grossular (Ca$_3$Al$_2$Si$_3$O$_{12}$) | vdW-DF2 | formation energy: -3.31 eV/atom; vs lab value: formation enthalpy = -6642.9 kJ/mol (grossular, 298 K)
amorphous (SnO$_2$)$_{0.644}$(Ga$_2$O$_3$)$_{0.13}$(GeO$_2$)$_{0.226}$ | r²SCAN with HSE06's shift (remark: a learned potential made the glass) | calculated optical gap E$_{opt}$ from Tauc extrapolation: 2.618 eV | refractive index at 633 nm: 1.987
Ag2NiGa2Te5 (space group C2) | HSE06 | magnetic moment: 0.00 Bohr magnetons per atom
Ba$_8$MgIn$_2$ (space group Immm) | r2SCAN | avg. Bader vol. (Ba): 40.2 Å³ | avg. Bader vol. (Mg): 65.2 Å³ | avg. Bader vol. (In): 65.1 Å³
W$_{58}$Co$_5$B$_{37}$ glass | r2SCAN (remark: a learned potential made the glass) | isochoric specific heat capacity from harmonic phonons at 500 K: 0.201 J g⁻¹ K⁻¹ | isochoric specific heat capacity from harmonic phonons at 600 K: 0.206 J g⁻¹ K⁻¹
HfZr$_4$Ga (space group P4/mmm) | LAK | near-Fermi-level density of states (DOS, window half-width ≈ 0.2 eV): 1.066 states/eV per atom
YInTeO6 (space group P-31c), electrons | HSE06 with spin–orbit coupling | absolute Seebeck coefficient S(T = 600 K) at doping level N = 1e+18 cm⁻³: -468 μV K⁻¹ | absolute Seebeck coefficient S(T = 600 K) at doping level N = 1e+19 cm⁻³: -274 μV K⁻¹ | absolute Seebeck coefficient S(T = 600 K) at doping level N = 1e+20 cm⁻³: -107 μV K⁻¹
TaAl (space group Cmcm) | HSE06 (remark: doubtful) | average Fermi velocity: 6.670 10⁵ m/s
Y2ScN3 (space group P-3m1), interstitial H | r²SCAN with HSE06 band edges | (+/0) donor level above the valence band: 0.99 eV | (+/0) donor level below the conduction band: 0.00 eV
Tl$_2$BaMo$_2$O$_8$ (space group R-3m) | r²SCAN shifted to the HSE06 gap | RI at 589 nm (polarization ⊥ c): 2.12 | refractive index n in the crystallographic c direction at λ = 589 nm: 2.11
BiAlMg₆ (space group Amm2) | r2SCAN | Al 3p PDOS per atom integrated over occupied states: 3.1 | barycentre of the filled part of the Al 3p band referenced to the Fermi energy: -2.82 eV | Bi 6s PDOS per atom integrated over occupied states: 1.9 | barycentre of the filled part of the Bi 6s band referenced to the Fermi energy: -11.45 eV | Bi 6p PDOS per atom integrated over occupied states: 4.3 | barycentre of the filled part of the Bi 6p band referenced to the Fermi energy: -3.54 eV
Ti$_3$Si (space group I-4), u: 5.1, double counting: fixed, bands: pbesol, kelvin: 600 | PBEsol+DMFT at 600 K with U = 5.1 eV and a fixed double counting, paramagnetic | band gap of the paramagnetic state from DMFT: 0.0 eV | DMFT mass enhancement: 1.27 | electronic specific heat coefficient γ per formula unit from dynamical mean-field theory: 15.5 mJ/(mol K²) | maximum persistent local moment μ$_{loc}$ (one Cartesian component, paramagnetic DMFT): 0.22 Bohr magnetons | maximum instantaneous local moment along a single axis (DMFT): 1.68 Bohr magnetons
Co₄PrB (space group P6/mmm) | r2SCAN | ε$_2$^inter(3 eV): 16 | ε$_2$^inter(5 eV): 7.4
rutile GeO2 (space group P42/mnm), Ga on Ge's site next to N on O's site | r2SCAN (remark: Ga_Ge–N_O(+3) has rearranged away from the named sites) | (3+/-) transition level above the valence band: 0.13 eV
Sc$_2$Pb (space group P6$_3$/mmc), on the lattice of Sc2Sn | LDA | near-Fermi-level density of states (DOS, window half-width ≈ 0.2 eV): 1.572 states/eV per atom
GeSb$_4$S$_7$ (space group P2$_1$/m) | r²SCAN+rVV10 | energy above hull (E$_{hull}$): 25 meV per atom | cohesion energy: 3.36 eV/atom | calculated density: 4.46 g cm⁻³ | E$_{form}$ (SOC): -0.288 eV/atom
amorphous (HfO$_2$)$_{0.71}$(MgO)$_{0.197}$(Al$_2$O$_3$)$_{0.093}$ | r²SCAN+rVV10 (remark: a learned potential made the glass) | isochoric specific heat capacity from harmonic phonons at 100 K: 0.128 J g⁻¹ K⁻¹ | isochoric specific heat capacity from harmonic phonons at 150 K: 0.197 J g⁻¹ K⁻¹ | isochoric specific heat capacity from harmonic phonons at 200 K: 0.254 J g⁻¹ K⁻¹ | isochoric specific heat capacity from harmonic phonons at 250 K: 0.297 J g⁻¹ K⁻¹ | isochoric specific heat capacity from harmonic phonons at 300 K: 0.329 J g⁻¹ K⁻¹ | isochoric specific heat capacity from harmonic phonons at 400 K: 0.370 J g⁻¹ K⁻¹
Ca$_2$MgSbBi (space group Cmc2$_1$) | PET-OMAD-S+D3(BJ) (machine-learned potential) | lowest zone-centre optic mode frequency (negative when imaginary): 44.98 cm⁻¹ | direction-averaged lattice contribution to the thermal conductivity at 300 K: 1.473 W/m-K | lattice thermal conductivity (κ$_{xx}$ + κ$_{yy}$ + κ$_{zz}$)/3 at 300 K with one isotope per element: 1.490 W/m-K
Sc$_2$S$_3$ (scandium(III) sulfide) (space group Pnma) | HSE06 | calculated energy gap: 2.36 eV; vs lab value: Sc2S3 (Fddd): band gap = 2.8 eV
TaCuAl (space group Amm2) | r2SCAN | hyperbolic bandwidth: 0.00 eV | interband ε$_2$ averaged over 800–2500 nm: 48
LiAgSnCl$_6$ (space group P-31c) | r2SCAN | energy above hull (E$_{hull}$): 8 meV per atom | cohesion energy: 2.97 eV/atom | calculated density: 3.50 g cm⁻³ | E$_{form}$ (SOC): -1.248 eV/atom
Hf$_4$GeAs$_3$ (space group P-3m1) | r2SCAN | single-crystal elastic constant C11: 202 GPa | single-crystal elastic constant C12: 79.0 GPa | single-crystal elastic constant C13: 101 GPa | single-crystal elastic constant C33: 226 GPa | single-crystal elastic constant C44: 120 GPa | single-crystal elastic constant C14: 1.8 GPa
tetragonal SiS2 (space group I-42d) | r2SCAN | lowest zone-centre optic mode frequency (negative when imaginary): 125.1 cm⁻¹ | direction-averaged lattice contribution to the thermal conductivity at 300 K: 14.59 W/m-K | phonon thermal conductivity κ$_{ph}$ in the plane normal to c at 300 K: 12.99 W/m-K | lattice thermal conductivity parallel to c (300 K): 17.80 W/m-K | lattice thermal conductivity (κ$_{xx}$ + κ$_{yy}$ + κ$_{zz}$)/3 at 300 K with one isotope per element: 14.87 W/m-K
Sr$_2$AuAsO$_6$ (space group C2/m), -0.75% biaxial strain in the (010) plane | r2SCAN | hole conductivity effective mass (directional harmonic mean): 2.804 m_0 | total energy per atom referenced to zero strain: 1.186 meV per atom | half-trace of the in-plane stress tensor (compression negative): -1.668 GPa
SrMn3(BO3)4 (space group C2) | r²SCAN+U | T$_C$: 110 K | MFA critical temperature T$_c$: 364 K | Curie-Weiss temperature θ$_{CW}$: 310 K | bandwidth of the spin-wave dispersion: 120 meV | spin-wave exchange stiffness D: 53 meV Å² | micromagnetic exchange constant: 1.2 pJ/m
BaIrAuGa$_2$ (space group P4/mmm) | r2SCAN | unscreened Drude plasma frequency ħω_p: 2.93 eV | lowest of the three principal unscreened plasma energies: 2.23 eV | lowest plasmon energy: 12.33 eV | solar absorptance at zero transmittance: 62 % | daylight transmittance of a 10 nm film: 33 % | hyperbolic bandwidth: 0.00 eV
Sc6Zr3SO2 (space group C2/m) | r2SCAN | unit-cell parameter a: 8.243 Å | cell length b: 9.315 Å | cell parameter along the c axis: 5.963 Å | calculated density: 4.413 g cm⁻³ | average nearest-neighbour interatomic distance: 2.267 Å | conventional unit-cell parameter β: 93.13 °
SrCa(CO$_3$)$_2$ (space group Pmc2$_1$) | r2SCAN (remark: signs depend on the cell's orientation) | second harmonic generation (SHG) coefficient d$_{31}$: -0.96 pm/V | second harmonic generation (SHG) coefficient d$_{32}$: 0.95 pm/V | second harmonic generation (SHG) coefficient d$_{33}$: 0.24 pm/V
cubic cesium tin trichloride, on the r2SCAN+rVV10 structure | PBE0 | calculated direct band gap: 1.62 eV; vs lab value: optical gap = 2.83 eV (at room temperature, by diffuse reflectance, on a powder)
Sc3RhC4 (space group C2/m), holes | r²SCAN with spin–orbit coupling (remark: The undoped crystal's own electrons and holes change the coefficient by 10 μV/K or more up to 10²¹ per cm³ at 300 K, up to 10²¹ at 600 K and up to 10²¹ at 900 K, and the second set's often at heavier doping and lower temperature too. Those values hang on the overlap, and on giving electrons and holes the same relaxation time. r2SCAN can close a real gap) | absolute Seebeck coefficient S(T = 600 K) at doping level N = 1e+18 cm⁻³: 19 μV K⁻¹ | absolute Seebeck coefficient S(T = 600 K) at doping level N = 1e+19 cm⁻³: 19 μV K⁻¹ | absolute Seebeck coefficient S(T = 600 K) at doping level N = 1e+20 cm⁻³: 22 μV K⁻¹ | absolute Seebeck coefficient S(T = 600 K) at doping level N = 1e+21 cm⁻³: 38 μV K⁻¹
Pt$_4$GaSb (space group P4/mmm) | r2SCAN | ε$_2$^inter(3 eV): 9.6 | ε$_2$^inter(5 eV): 7.0
chalcopyrite cadmium germanium arsenide | PBE | formation energy: -0.10 eV/atom; vs lab value: formation enthalpy = -64.8 kJ/mol